formula & symmetry & system & expt. & functional & remark & result \\
\hline
Mg2SeTe & P3m1 & at 1.5 GPa & - & PET-OMAD-S (machine-learned potential) & without LO-TO splitting & highest optical phonon frequency at Γ 300 cm⁻¹ \\
K$_2$PbSe$_2$ & P$\bar{3}$m1, No. 164 & - & - & PET-OMAD-S (machine-learned potential) & - & lowest Γ-point phonon frequency excluding acoustic modes (imaginary reported as negative) 30.29 cm⁻¹ \\
MoNbS$_6$V & Cm, No. 8 & (001) plane strained biaxially by +1% & - & rVV10 & - & lowest Γ-point phonon frequency excluding acoustic modes (imaginary reported as negative) 112.6 cm⁻¹ \\
AsInS$_2$ & R3m, No. 160 & - & - & PET-OMAD-S (machine-learned potential) & doubtful: it relaxed to a cell whose proportions differ from the given one's by over 8%; without LO-TO splitting & highest optical phonon frequency at Γ 266 cm⁻¹ \\
SeSi$_2$ & Cmcm, No. 63 & Se vacancy (VSe), in the growth environment that most promotes this defect & - & r2SCAN+rVV10 with HSE06 band edges & - & E$_f$(q = 0, E$_F$ = E$_{VBM}$) 2.04 eV; E$_f$(q = -1, E$_F$ = E$_{VBM}$) 2.27 eV \\
AlCoCu$_6$ & R$\bar{3}$m, No. 166 & - & - & DFT-PBEsol & - & E$_f$ 0.0 eV atom⁻¹ \\
amorphous Ge–Te–S (47 at.% Ge, 23 at.% Te and 30 at.% S) & - & - & - & r2SCAN+rVV10 & a learned potential made the glass; its conductivities tend to be high & glass-limit thermal conductivity at 300 K from Cahill's formula 0.37 W m-1 K-1; high-temperature minimum thermal conductivity (Cahill model) 0.38 W m-1 K-1; speed of sound (longitudinal) 2.88 km/s; transverse sound speed c$_T$ 1.63 km/s \\
Ca$_3$Ga$_2$O$_{12}$Si$_3$ garnet & - & - & - & DFT-r2SCAN & - & high-frequency dielectric constant ε$_∞$ (r2SCAN) 3.22 \\
Ba$_2$InSe$_5$Y & Cmc2$_1$, No. 36 & - & a = 4.252, b = 18.74, c = 13.271 Å (153 K, diffraction, on the paper's own axes) & DFT-PBE & - & unit-cell parameter a 4.301 angstrom; lattice parameter b 19.141 angstrom; unit-cell parameter c 13.449 angstrom \\
Br$_4$CaGe & C2/m, No. 12 & - & - & DFT (LDA) & doubtful: it includes the strain energy of another functional's geometry & E$_f$ -1.6 eV atom⁻¹ \\
C10H13NO3 & P-1 & - & - & r2SCAN+rVV10 & - & E_above_hull 186 meV per atom; cohesive energy E$_c$ 4.75 eV atom⁻¹; ρ$_{calc}$ 1.45 g/cm^3 \\
Ac$_2$NaO$_6$Pt & P2$_1$/c, No. 14 & - & - & DFT-HSE06 & - & computed min. direct gap 0.99 eV \\
mercury hydroxyfluoride & P2$_1$2$_1$2$_1$, No. 19 & - & - & DFT-r2SCAN & - & elastic stiffness C44 6.2 GPa; elastic stiffness C55 13.3 GPa; elastic stiffness C66 15.2 GPa \\
ruthenium tetracarbonyl & Ibam, No. 72 & O vacancy (VO), Wyckoff position 8j (0.09, 0.4, 0), chemical potential limit giving the lowest defect formation energy & - & r2SCAN+rVV10 with HSE06 band edges & - & defect formation energy at mid-gap 2.48 eV \\
amorphous Si-Sr-O-N (cation ratio Si:Sr = 60:40, N/(N+O) = 0.37) & - & - & - & DFT-r2SCAN & a learned potential made the glass & formation energy -2.371 eV atom⁻¹ \\
Au$_2$Ga$_4$SrY & Amm2, No. 38 & - & - & DFT-r2SCAN & - & E$_f$ -0.6 eV atom⁻¹ \\
BeMgP$_4$Sn$_2$ & I$\bar{4}$2m, No. 121 & at the lattice parameters of BeMgSn$_2$As$_4$ & - & DFT-r2SCAN & - & computed min. direct gap 0.779 eV \\
Cd$_4$HgMgSe$_4$Te$_2$ & Pmn2$_1$, No. 31 & m/n superlattice, m = 2, n = 2 & - & DFT-HSE06 & - & computed band gap 1.2 eV \\
Zr2CoNiPb2 & P-4m2 & - & - & DFT-PBEsol & - & cell volume per atom 19 A^3/atom \\
C$_6$H$_5$N$_3$O & P2$_1$/c, No. 14 & - & - & DFT-HSE06 & - & computed min. direct gap 4.15 eV; computed band gap in the presence of spin-orbit coupling 4.15 eV \\
Al$_6$GaZr & Cmmm, No. 65 & - & - & DFT-r2SCAN & - & elastic stiffness C11 161 GPa; elastic stiffness C12 71.7 GPa; elastic stiffness C13 78.0 GPa; elastic stiffness C22 164 GPa; elastic stiffness C23 45.9 GPa; elastic stiffness C33 127 GPa \\
RbUBr5 & C2/c & - & - & DFT-HSE06 & - & computed band gap 3.2 eV \\
Ag$_6$Al$_2$La & P4/mmm, No. 123 & - & - & DFT-r2SCAN & - & spectral width of the indefinite-permittivity range 0.00 eV; ⟨ε$_2$^inter⟩ (800–2500 nm) 46 \\
scheelite-type barium tungsten oxide & - & - & - & DFT-r2SCAN & - & electron–LO-phonon coupling constant α$_e$ 5.31; polaronic binding energy of a conduction electron 224 meV; hole Fröhlich coupling constant 7.83; average LO phonon energy 39 meV \\
xenotime-type scandium orthoarsenate(1 0 0) & - & - & - & r2SCAN+rVV10 & - & surface electron affinity at the semilocal level 3.70 eV; VBM depth below vacuum (semi-local functional) 8.40 eV \\
Nb$_3$Ru$_2$Ta$_2$ & C2/m, No. 12 & - & - & DFT-r2SCAN & - & unscreened Drude ħω_p 4.72 eV; minimum Drude plasma frequency over polarization directions 4.40 eV; position of the lowest plasmon resonance 14.91 eV; plasmonic quality factor −ε$_1$/ε$_2$ at 633 nm 0.14; solar absorptance of an opaque sample 35 %; visible light transmission (VLT) through a 10 nm film 14 % \\
chalcopyrite BeSnAs2 & I-42d & As vacancy, in the growth that favours it most & - & r2SCAN with HSE06 band edges & - & defect formation energy at mid-gap 1.65 eV \\
AgRh$_5$Y$_6$ & Immm, No. 71 & - & - & DFT-r2SCAN & - & E$_f$ -0.8 eV atom⁻¹ \\
Mg$_2$Pb$_2$S$_5$Sn & R3m, No. 160 & at 3 gigapascals & - & DFT (LDA) & - & cell volume per atom 21 A^3/atom \\
MnCu4ZnInGa & P4/mmm & 1 + 1 superlattice & - & DFT-PBEsol & - & ρ$_{calc}$ 8.668 g/cm^3; ⟨d$_{NN}$⟩ 2.582 angstrom; unit-cell parameter a 3.989 angstrom; unit-cell parameter c 6.732 angstrom; average bond length from Ga to its 12 closest atoms 2.642 angstrom; average bond length from In to its 12 closest atoms 2.719 angstrom \\
F$_{12}$IrRb$_6$ & R$\bar{3}$, No. 148 & - & - & DFT-r2SCAN & - & E_above_hull 72 meV per atom; cohesive energy E$_c$ 3.53 eV atom⁻¹; ρ$_{calc}$ 3.33 g/cm^3; formation energy per atom including spin-orbit coupling -2.377 eV atom⁻¹; E$_{coh}$ with spin-orbit coupling 3.50 eV atom⁻¹ \\
Cu$_2$Na$_3$O$_6$Sb & C2/m, No. 12 & - & - & DFT-r2SCAN & - & net magnetic moment μ 0.0 μB/atom \\